{"formula": "Pd4In3Sn2Sb", "sg": "P3m1", "xc": "PBEsol+DMFT", "electronic specific-heat coefficient γ [mJ/(mol K²)]": 8.39}
{"formula": "Al4Co5", "sg": "I4/mmm", "case": "on the lattice of Fe4Co5", "xc": "PBEsol+DMFT", "electronic specific-heat coefficient γ [mJ/(mol K²)]": 39.654}
{"formula": "Al₆Zn₂Rh", "sg": "#189", "case": "(101̄0) slab, t_film = 6.1 Å", "xc": "PBEsol+DMFT", "electronic specific-heat coefficient γ [mJ/(mol K²)]": 6.696}
{"formula": "ZrNbN", "sg": "P4/nmm", "xc": "PBEsol+DMFT", "electronic specific-heat coefficient γ [mJ/(mol K²)]": 3.963}
{"formula": "Mn₂As₃P₅", "sg": "#1", "xc": "PBEsol+DMFT", "electronic specific-heat coefficient γ [mJ/(mol K²)]": 2.15}
{"formula": "Ir₂Fe", "sg": "#11", "xc": "PBEsol+DMFT", "electronic specific-heat coefficient γ [mJ/(mol K²)]": 16.122}
{"formula": "Ni₃Pt₂", "sg": "#139", "case": "(101) slab, t_film = 7.9 Å", "xc": "PBEsol+DMFT", "electronic specific-heat coefficient γ [mJ/(mol K²)]": 57.80}
{"formula": "Co2Al2SnSi", "sg": "Imma", "xc": "PBEsol+DMFT", "electronic specific-heat coefficient γ [mJ/(mol K²)]": 14.202}
{"formula": "NbCo2Zn", "sg": "Fm-3m", "case": "+2.4% biaxial strain in the (001) plane, other dimensions held", "xc": "PBEsol+DMFT", "electronic specific-heat coefficient γ [mJ/(mol K²)]": 19.868}
{"formula": "Co2AuCu2In", "sg": "P3m1", "case": "at 8 GPa", "xc": "PBEsol+DMFT", "electronic specific-heat coefficient γ [mJ/(mol K²)]": 39.468}
{"formula": "VWS₄", "sg": "#8", "xc": "PBEsol+DMFT", "electronic specific-heat coefficient γ [mJ/(mol K²)]": 7.440}
{"formula": "Ir5RhAl6", "sg": "Cmmm", "case": "(010) surface, 6.3 Å film", "xc": "PBEsol+DMFT", "electronic specific-heat coefficient γ [mJ/(mol K²)]": 12.01}
{"formula": "Ni₂Fe₃Y", "sg": "#191", "xc": "PBEsol+DMFT", "electronic specific-heat coefficient γ [mJ/(mol K²)]": 69.78}
{"formula": "Al₃TaTi₂", "sg": "#65", "case": "[100] axis strained by -3.6%, remaining dimensions unchanged", "xc": "PBEsol+DMFT", "electronic specific-heat coefficient γ [mJ/(mol K²)]": 10.374}
{"formula": "Al₂Co₃Ge₂", "sg": "#71", "xc": "PBEsol+DMFT", "electronic specific-heat coefficient γ [mJ/(mol K²)]": 7.700}
{"formula": "Ni₂Pt₂Mo", "sg": "#12", "xc": "PBEsol+DMFT", "electronic specific-heat coefficient γ [mJ/(mol K²)]": 11.700}
{"formula": "MnW₂Ti", "sg": "#129", "xc": "PBEsol+DMFT", "electronic specific-heat coefficient γ [mJ/(mol K²)]": 5.752}
{"formula": "Cd₅TiSc₄", "sg": "#123", "case": "biaxially strained by -0.5% in the (110) plane", "xc": "PBEsol+DMFT", "electronic specific-heat coefficient γ [mJ/(mol K²)]": 29.45}
{"formula": "Sr3RuO6", "sg": "C2/m", "xc": "PBEsol+DMFT", "electronic specific-heat coefficient γ [mJ/(mol K²)]": 63.17}
{"formula": "Ga₅CoLu", "sg": "#123", "case": "-1.6% [110] uniaxial strain", "xc": "PBEsol+DMFT", "electronic specific-heat coefficient γ [mJ/(mol K²)]": 4.648, "experiment": "Ga5CoLu (P4/mmm): Sommerfeld coefficient = 5.999 mJ/(mol K²) (roughly, on a single crystal)"}
{"formula": "AuPdSn", "sg": "F-43m", "xc": "PBEsol+DMFT", "electronic specific-heat coefficient γ [mJ/(mol K²)]": 3.165}
{"formula": "Ni₃Co₄", "sg": "#71", "xc": "PBEsol+DMFT", "electronic specific-heat coefficient γ [mJ/(mol K²)]": 122.85}
{"formula": "GaNi₃", "sg": "#139", "xc": "PBEsol+DMFT", "electronic specific-heat coefficient γ [mJ/(mol K²)]": 15.320, "experiment": "GaNi3 (Cu3Au type, Pm-3m): Sommerfeld coefficient = 24 mJ/(mol K²)"}
{"formula": "Cr5Mn", "case": "(100) film, about 13 Å thick ({100} on the underlying cubic axes), with Ti for the outermost Cr", "xc": "PBEsol+DMFT", "electronic specific-heat coefficient γ [mJ/(mol K²)]": 21.966}